Calculated properties

| Crystal | Symmetry | System | Method | Remark | Result | measured |
|---|---|---|---|---|---|---|
| Na2CdSTe | P3m1 | Zn_Cd, 1 in 9 | DFT-PBEsol | - | ΔE_sub 0.02 eV | - |
| La4N2S3 | C2/m | at 600 K | r²SCAN+rVV10 | - | cubic anharmonic force as a percentage of the harmonic force at classical thermal displacements 21; percent of heat-carrying phonon scattering due to four-phonon processes 11; tunnelling contribution as a percentage of thermal conductivity 6 | - |
| Rb2CdGeS4 | I-4 | - | DFT-HSE06 | - | c13 20.92 GPa; c33 24.78 GPa; c44 12.89 GPa; Poisson's ratio (Hill) 0.354; isotropic aggregate VP 3.365 km s⁻¹; speed of sound (shear waves, polycrystal) 1.599 km s⁻¹ | - |
| Mg2AsPSe6 | R3 | - | mBEEF | doubtful: it includes the strain energy of another functional's geometry | E_f -0.62 eV atom⁻¹ | - |
| InGa2Bi2 | P4/mbm | - | r²SCAN+rVV10 | - | Vzz(In) 3.55 ×10²¹ V/m²; electric field gradient asymmetry η at the indium nucleus 0.00; In NQCC (absolute value) 66.3 MHz; highest In NQR frequency 11.0 MHz; Vzz(Ga) -0.71 ×10²¹ V/m²; electric field gradient asymmetry η at the gallium nucleus 0.82 | - |
| C26H34Br2N2 | P-1 | - | r²SCAN+rVV10 | - | B/G ratio 2.30; speed of sound (longitudinal) 3.34 km s⁻¹; vt 1.75 km s⁻¹; average speed of sound 1.96 km s⁻¹; characteristic Debye temperature Θ 281 K; amorphous limit of the lattice thermal conductivity 0.88 W m⁻¹ K⁻¹ | - |
| Y2S3 | R-3c | no spin | r²SCAN+rVV10 | - | atomic volume 25.1 A^3/atom | Y2S3 (P21/m): volume 23.57 Å³/atom (293 K, diffraction) |
| Co2NiPd | P4/nmm | - | DFT-r2SCAN | - | color coordinate L* 86; a* (CIELAB colour) 1; CIELAB b* 2; CIELAB chroma C* 2 | - |
| ordered Hg0.2Cd0.8S | R3m | - | r²SCAN+rVV10 | - | Cd–S nearest-neighbor distance 2.53 Å; Hg–S nearest-neighbor distance 2.55 Å | - |
| alpha-Al2O3 | - | Ge_Al–Zn_Al pair | PBE0 | - | metastable charge-state transition level (2-/3-) referenced to the VBM 8.46 eV | - |
| monoclinic ZrO2 | P21/c | Ce on Zr's site | r²SCAN with HSE06 band edges | further charges may be stable | no. of unpaired e⁻ (charge +2) 0.00; no. of unpaired e⁻ (charge 0) 0.00; no. of unpaired e⁻ (charge -1) 1 | - |
| CaTi2Rh3 | P4/mmm | - | DFT-r2SCAN | - | Vzz(Ca) -4.65 ×10²¹ V/m²; electric field gradient asymmetry η at the calcium nucleus 0.00; Ca NQCC (absolute value) 4.59 MHz; highest Ca NQR frequency 0.984 MHz; Vzz(Ti) 0.33 ×10²¹ V/m²; electric field gradient asymmetry η at the titanium nucleus 0.00 | - |
| margarosanite (Ca2PbSi3O9) | - | - | DFT-r2SCAN | - | m*h (6° off [1−10]) 2.7 m₀; hole effective mass at 18° from the c axis 14 m₀; m*h (20° off [11−1]) 16 m₀ | - |
| CuMgVO4 | Cmcm | v_Mg, in the growth that favours it most | r²SCAN with HSE06 band edges | further charges may be stable | formation energy at the VBM for charge state -1 1.98 eV; formation energy at the VBM for charge state -2 3.35 eV | - |
| K3CoBr5 | I4/mcm | - | r²SCAN+U+rVV10 | - | hull distance 5 meV per atom; theoretical density 3.42 g/cc | - |
| 2H-NbSe2 | - | - | Meep, on r²SCAN | - | wire-grid extinction ratio (ER) at λ = 365 nm 18.3 dB; wire-grid transmission for the passed polarisation at 365 nm 72 % | - |
| Cs2Te | Pnma | - | r²SCAN+rVV10 | - | energy separation between the two highest valence bands 0.00 eV | - |
| AuLi | I4_1/amd | - | DFT-PBEsol | - | lowest zone-center optical phonon frequency (negative if imaginary) 86.07 1/cm | - |
| VPtSi | Pnma | - | DFT-r2SCAN | - | Vzz(V) -1.68 ×10²¹ V/m²; electric field gradient asymmetry η at the vanadium nucleus 0.73; V NQCC (absolute value) 2.11 MHz; highest V NQR frequency 0.427 MHz; Vzz(Si) 1.63 ×10²¹ V/m²; electric field gradient asymmetry η at the silicon nucleus 0.29 | - |
| ordered Hf0.5Ti0.5Ta7 | Cmmm | - | DFT-r2SCAN | - | Drude plasma frequency 5.94 eV; RMS Fermi velocity 4.27 ×10⁵ m/s; product of electrical resistivity ρ and carrier mean free path λ 6.50 ×10⁻¹⁶ Ω m²; smallest principal plasma frequency 5.12 eV; maximum plasma energy ħω_p 7.11 eV; best-axis ρλ 4.58 ×10⁻¹⁶ Ω m² | - |
| Rb4KCe3Se8 | R-3m | - | r²SCAN+rVV10 | - | Vzz(K) 1.25 ×10²¹ V/m²; electric field gradient asymmetry η at the potassium nucleus 0.00; K NQCC (absolute value) 1.83 MHz; highest K NQR frequency 0.913 MHz | - |
| Hf3Pt4 | R-3 | - | DFT-r2SCAN | - | DOS at the Fermi level (SOC included) 0.51 per eV per atom; cohesive energy with SOC 6.68 eV atom⁻¹ | - |
| KMg4As3 | R-3m | on the lattice of KMg4Sb3 | DFT-HSE06 | - | calculated minimum vertical band gap 0.873 eV; hole conductivity effective mass (directional harmonic mean) 0.283 m₀ | - |
| CaFe2AsN | Cmcm | - | DFT-r2SCAN | - | Drude plasma frequency 0.64 eV; RMS Fermi velocity 2.21 ×10⁵ m/s; product of electrical resistivity ρ and carrier mean free path λ 299 ×10⁻¹⁶ Ω m²; smallest principal plasma frequency 0.35 eV; maximum plasma energy ħω_p 0.88 eV; best-axis ρλ 177 ×10⁻¹⁶ Ω m² | - |
| Nb2SnC MAX phase | - | - | DFT (LDA) | - | isotropic shear modulus 92.5 GPa; orientation-averaged Young's modulus 238 GPa; isotropic Poisson ratio ν 0.288; c11 290 GPa; c12 115 GPa; c13 147 GPa | Young's modulus 216 GPa (211 MAX phase) |
| wurtzite-stannite Cu2CdSiSe4 | - | +1% uniaxial strain along [010] | DFT-PBEsol | - | atomic volume 22.0 A^3/atom | - |
| FePdTeO6 | C2 | - | r²SCAN+U | - | electron occupation of the 3d subshell per iron atom 6.1; occupied Fe 3d band center relative to the valence band maximum -3.56 eV; electron occupation of the 4d subshell per palladium atom 7.9; occupied Pd 4d band center relative to the valence band maximum -4.71 eV; electron occupation of the 5s subshell per tellurium atom 0.7; occupied Te 5s band center relative to the valence band maximum -10.75 eV | - |
| K2AsBr5 | I4mm | - | r²SCAN+rVV10 | - | atomic volume 33.5 A^3/atom | - |
| ScRuRhGa | Pmmm | - | DFT-r2SCAN | - | Fermi-level DOS projected onto Sc 3d orbitals (per eV per Sc atom) 0.22; Fermi-level DOS projected onto Ru 4d orbitals (per eV per Ru atom) 0.50; Fermi-level DOS projected onto Rh 4d orbitals (per eV per Rh atom) 0.47; Fermi-level DOS projected onto Ga 4s orbitals (per eV per Ga atom) 0.025; Fermi-level DOS projected onto Ga 4p orbitals (per eV per Ga atom) 0.20 | - |
| PdNiSi2 | Cm | - | DFT-PBEsol | without LO-TO splitting | maximum zone-center phonon frequency (no LO-TO splitting) 371 1/cm | - |
| AlTiV2O6 | R3 | - | r²SCAN+U | - | Vzz(Al) 0.72 ×10²¹ V/m²; electric field gradient asymmetry η at the aluminum nucleus 0.00; Al NQCC (absolute value) 2.57 MHz; highest Al NQR frequency 0.770 MHz; Vzz(Ti) -0.21 ×10²¹ V/m²; electric field gradient asymmetry η at the titanium nucleus 0.00 | - |
| Ca2Pt2In3Ge | Cm | - | DFT-r2SCAN | - | Pt–Ge nearest-neighbor distance 2.62 Å; Pt–In nearest-neighbor distance 2.74 Å; Ca–Pt nearest-neighbor distance 2.95 Å | - |